Calculations on RuSb in Pnma ((010) biaxial strain, ε_∥ = +2.4%, ε_⊥ = 0) with PBEsol yield a density of states within about 0.2 eV of the Fermi level of 1.002 states/eV per atom, an energy relative to the unstrained cell of 21.77 meV/atom and a mean in-plane stress, positive in tension of 7.780 GPa. With the study of adsorption in HSE06 (starting from r2SCAN's structures), we obtain for the (0 1 0) Bi2CuSbO4(TeO3)2 surface in P-1 (slab: large) an adsorption energy of CO by HSE06 of -0.78 eV. Calculations on Eu on Sr's site in Sr2V2O7 in C2/m with r2SCAN with HSE06 band edges yield a transition level above valence band (+1/0) of 2.86 eV and a transition level below conduction band (+1/0) of 2.03 eV. With r2SCAN+rVV10, we obtain for K5NaO2Se in P4/mmm a computed band gap of 1.04 eV. Calculations on a hexagonal InGaO3(0001)/trigonal MgAl2C2(0001) stack with r2SCAN+rVV10 yield a work of separation of 1.48 J/m², a shortest distance across of 1.84 Å and an interface dipole of -0.14 eV. Calculations on Y2BeO4 in Pnma with r2SCAN yield a volume of 13.0 Å³/atom. In experiments on Y2BeO4 (Pnma), the volume is 12.98 Å³/atom (diffraction). With r2SCAN, we obtain for SrCuAs in P63/mmc a compliances at 0 K (S11 + S12) of 6.18 1/TPa, a compliances at 0 K (S13) of -2.08 1/TPa and a compliances at 0 K (S33) of 12.3 1/TPa. With r2SCAN, we obtain for Mg4RuIrGe2 in P-6m2 a computed band gap with spin-orbit coupling of 0.00 eV. Calculations on Li2Ca(CO3)2 in R-3 with r2SCAN+rVV10 shifted to the HSE06 gap yield a refractive index at long wavelengths of 1.61, an electronic permittivity of 2.58, a refractive index at 589 nm of 1.62, a birefringence at long wavelengths of 0.151, a birefringence at 589 nm of 0.159 and a Abbe number of 67. Calculations on InS in C2/m with r2SCAN+rVV10 yield a nearest neighbours (In–S) of 2.55 Å. Calculations on C10H28Cl4N4O4 in P-1 with r2SCAN+rVV10 yield a hole mass (at 8° from [110]) of 4.7 m_e, a hole mass (at 17° from [01−1]) of 15 m_e and a hole mass (at 12° from [10−1]) of 25 m_e. Calculations on Cu3B7O13I boracite with r2SCAN+U yield a nearest neighbours (B–O) of 1.43 Å, a nearest neighbours (Cu–O) of 2.02 Å and a nearest neighbours (Cu–I) of 3.00 Å. With r2SCAN, we obtain for SrRhAs in I41md a states at the Fermi level of 0.56 per eV per atom. Calculations on YMg2Pd in Cmcm with r2SCAN yield an electrons outside the atoms per formula unit of 0.18. With r2SCAN, we obtain for Ca2TaNbN4 in P2/m an elastic constant (C44) of 149 GPa, an elastic constant (C55) of 148 GPa, an elastic constant (C66) of 161 GPa, an elastic constant (C15) of -20.7 GPa, an elastic constant (C25) of 22.0 GPa and an elastic constant (C35) of 0.2 GPa. Calculations on In2PbCl2Br2 in C2/m ((001) plane strained biaxially by +2.4%) with HSE06 yield a computed smallest direct gap of 2.371 eV. With r2SCAN+U, we obtain for CoInF6 in P-1 an elastic constant (C11) of 53.0 GPa, an elastic constant (C12) of -2.6 GPa, an elastic constant (C13) of 27.8 GPa, an elastic constant (C22) of 51.3 GPa, an elastic constant (C23) of 29.8 GPa and an elastic constant (C33) of 95.5 GPa. Calculations on Pd3In in R-3m with optPBE-vdW yield a density of states within about 0.4 eV of the Fermi level of 0.813 states/eV per atom. Calculations on Al2Se3 in Pna21 (-0.8% uniaxial strain parallel to [100]) with r2SCAN yield a longest distance from Se to its first shell of neighbours of 3.247 Å and a mean transverse strain of 0.125 %. With HSE06, we obtain for CdZnSnSe4 in I-4 ((001) plane strained biaxially by +2%) a computed band gap of 1.76 eV. Calculations on TiNiCuIn in F-43m with r2SCAN yield a bulk modulus of 150 GPa. With r2SCAN, we obtain for the (1 0 -1) Ba5SrO6 surface in C2/m (top layer Ba5SrO6, then Ba5SrO6) an outer atoms move out from slab middle (Ba) of 0.01 Å and an outer atoms move out from slab middle (Sr) of -0.16 Å. Calculations on free carriers (electrons) in WO3 in Cmcm with HSE06 + spin-orbit coupling yield a Seebeck coefficient at 300 K (doping 1e+18 per cm³) of -418 μV/K, a Seebeck coefficient at 300 K (doping 1e+19 per cm³) of -234 μV/K, a Seebeck coefficient at 300 K (doping 1e+20 per cm³) of -129 μV/K and a Seebeck coefficient at 300 K (doping 1e+21 per cm³) of -42 μV/K. Calculations on a randomly substituted solid solution of Y0.267In0.733Te in Fm-3m with r2SCAN+rVV10 yield a volume of 31.4 Å³/atom.